Simulation summary

Co₂SiO₄ [Fd3̄m] by r2SCAN+U+rVV10 -> average volume per atom 9.6 Å³ per atom [measured: Co2SiO4 (Pnma): volume = 10.51 Å³/atom (2 K, diffraction)]
Na₂TaNbO₆ [P2₁/c] by DFT-r2SCAN -> average volume per atom 11.7 Å³ per atom